formula & space group & case & functional & remark & result & lab value \\
\hline
InAsS₄ & I4̄ & Si atom occupying an As lattice site & r2SCAN+rVV10 with HSE06 band edges & - & zero phonon line (electron capture at charge 0) 2.05 eV; relaxation energy (electron capture at charge 0) 0.72 eV; mean phonon energy (electron capture at charge 0) 30 meV; lower bound on the Huang Rhys factor (electron capture at charge 0) 24.0; classical barrier to nonradiative capture (electron capture at charge 0) 0.61 eV; emission peak if radiative (electron capture at charge 0) 1.32 eV & - \\
BaAuNiF6 & C2 & - & MACE-MPA-0 (machine-learned potential) & - & lowest optical phonon at the zone centre (negative if imaginary) 24.84 cm⁻¹ & - \\
RaMnCl₅ & Cc & - & r2SCAN+U+rVV10 shifted to the HSE06 gap & - & refractive index at long wavelengths 1.97; electronic permittivity 3.87; refractive index at 589 nm 2.09; birefringence at long wavelengths 0.230; birefringence at 589 nm 0.348; onset of direct absorption at 1 per μm 2.54 eV & - \\
LaAuAs & P63/mmc & - & r2SCAN meta-GGA & - & states at the Fermi level 0.092 per eV per atom & - \\
Sr₂Ir₄GeAs₃ & P4̄m2 & - & r2SCAN meta-GGA & - & formation energy -0.66 eV/atom & - \\
C11H12N4O8Zn2 & P-1 & - & r2SCAN+rVV10 & - & bulk modulus 25 GPa & - \\
C₁₄H₁₂Ag₂N₈S₂ & Aea2 & C monovacancy & HSE06 hybrid DFT & - & transition level above valence band (+1/0) 0.36 eV; transition level below conduction band (+1/0) 2.19 eV & - \\
TiTaCAs & P6₃mc & - & r2SCAN meta-GGA & - & electrons per atom (filled shells, Ti 3d) 2.9; band centre from the Fermi level (filled shells, Ti 3d) -2.79 eV; electrons per atom (filled shells, Ta 5d) 3.9; electrons per atom (filled shells, C 2p) 3.4; band centre from the Fermi level (filled shells, C 2p) -4.21 eV; electrons per atom (filled shells, As 4s) 1.5 & - \\
rock-salt MgSe & Fm3̄m & electron carriers & r2SCAN with spin–orbit coupling & - & Seebeck coefficient at 300 K (doping 1e+18 per cm³) -439 μV/K; Seebeck coefficient at 300 K (doping 1e+19 per cm³) -246 μV/K; Seebeck coefficient at 300 K (doping 1e+20 per cm³) -87 μV/K; Seebeck coefficient at 300 K (doping 1e+21 per cm³) -22 μV/K & - \\
CaMnO₃ & Cmcm & - & B3LYP & - & theoretical band gap 3.08 eV & CaMnO3 (Pnma): band gap = 1.55 eV (onset of optical conductivity) \\
HfNbMo₂ & Pm & using the TiNbMo₂ cell parameters & vdW-DF-cx & - & density of states within about 0.2 eV of the Fermi level 0.923 states/eV per atom; mean Fermi velocity 4.704 10⁵ m/s & - \\
NiAgGa₄ & P4/mmm & -3% [001] uniaxial strain & HSE06 hybrid DFT & - & density of states within about 0.2 eV of the Fermi level 0.254 states/eV per atom & - \\
AlC₄N₂H₄Br₃ & C2/c & - & r2SCAN+D4 & - & formation energy -0.40 eV/atom & - \\
Na₃WO₄Cl & P4/nmm & - & r2SCAN meta-GGA & - & highest polar longitudinal frequency 911 cm-1 & - \\
Ag(001) on GaN(10−10) (wurtzite structure) & - & - & r2SCAN+rVV10 & this method failed its lab check & work of separation 1.40 J/m²; work of adhesion (at most twice the metal's surface energy) 1.40 J/m²; contact angle 85 degrees & - \\
SrCr₂O₇ & P4₂/nmc & - & r2SCAN meta-GGA & - & density 3.38 g/cm³; energy above competing phases -4 meV/atom; cohesive energy 5.07 eV/atom & - \\
K₂NaIn₃I₆ & C2/m & - & r2SCAN+rVV10 & - & theoretical band gap 2.65 eV & - \\
MgCd(NO₂)₄·2H₂O & C2/c & - & r2SCAN meta-GGA & - & distance to the next valence band 0.00 eV & - \\
ITZO glass (In:Sn:Zn = 60:30:10) & - & - & r2SCAN+rVV10 & a learned potential made the glass & density 6.74 g/cm³ & - \\
Heusler Ru₂HfAl & - & - & r2SCAN meta-GGA & - & formation energy -0.79 eV/atom & - \\
Ba2CoAgC & P4/mmm & - & MACE-MPA-0 (machine-learned potential) & - & shear modulus (Hill average) 17.35 GPa; Young's modulus (Hill average) 45.99 GPa; elastic constant C11 81.66 GPa; elastic constant C12 16.02 GPa; elastic constant C13 11.67 GPa; elastic constant C33 170.1 GPa & - \\
NbRuGe & Pnma & - & r2SCAN meta-GGA & - & field gradient Vzz (Nb) 4.88 ×10²¹ V/m²; field gradient's asymmetry (Nb) 0.51; quadrupole coupling size (Nb) 37.7 MHz; highest NQR line (Nb) 6.16 MHz; field gradient Vzz (Ru) 2.08 ×10²¹ V/m²; field gradient's asymmetry (Ru) 0.67 & - \\
Ag₂TeO₃ & C2/m & - & r2SCAN+rVV10 & - & nearest neighbours (Te–O) 1.87 Å; nearest neighbours (Ag–O) 2.33 Å & - \\
LuScO₃ & Pnma & electron carriers & HSE06 with spin–orbit coupling & - & highest power factor over relaxation time (300 K) 16 ×10¹⁰ W/(m K² s); highest power factor over relaxation time (600 K) 38 ×10¹⁰ W/(m K² s); highest power factor over relaxation time (900 K) 45 ×10¹⁰ W/(m K² s) & - \\
(100)-oriented Y₅Ge₂O₁₂ surface & C2/m & terminated by 4 O, with 2 Y beneath & r2SCAN meta-GGA & - & work function 6.80 eV & - \\
LiAcIrO₅ & C2/c & - & r2SCAN meta-GGA & - & hole mass (at 7° from the normal to the bc plane) 1.6 m_e; hole mass (along b) 2.4 m_e; hole mass (at 7° from c) 6.0 m_e & - \\
LuGeO₃Cl & C2/m & - & HSE06 hybrid DFT & - & theoretical band gap 5.84 eV & - \\
Al₂O₃ & Pna2₁ & Gd atom occupying an Al lattice site, Wyckoff position 4a (0.17, 0.03, 0) & r2SCAN with HSE06 band edges & - & emission width at 300 K (electron capture at charge +1) 0.83 eV & - \\
SrFeIrP₂ & I4̄m2 & - & r2SCAN meta-GGA & - & mean Bader charge (Sr) 1.44 e; mean Bader charge (Fe) 0.53 e; mean Bader charge (Ir) -0.64 e; mean Bader charge (P) -0.67 e & - \\
Pt2CuZn & P4/mmm & - & DFT-LDA & - & lowest optical phonon at the zone centre (negative if imaginary) 102.7 cm⁻¹ & - \\
La₄MgFe & F4̄3m & - & r2SCAN meta-GGA & metallic, and in good metals electrons carry most of the heat & bulk over shear modulus 2.17; longitudinal sound speed 2.87 km/s; transverse sound speed 1.54 km/s; mean sound speed 1.72 km/s; Debye temperature 163 K; minimum lattice thermal conductivity 0.34 W/(m K) & - \\
MnPt & Pmma & - & HSEsol & not the ground state; doubtful & lowest optical phonon at the zone centre (negative if imaginary) 52.57 cm⁻¹ & - \\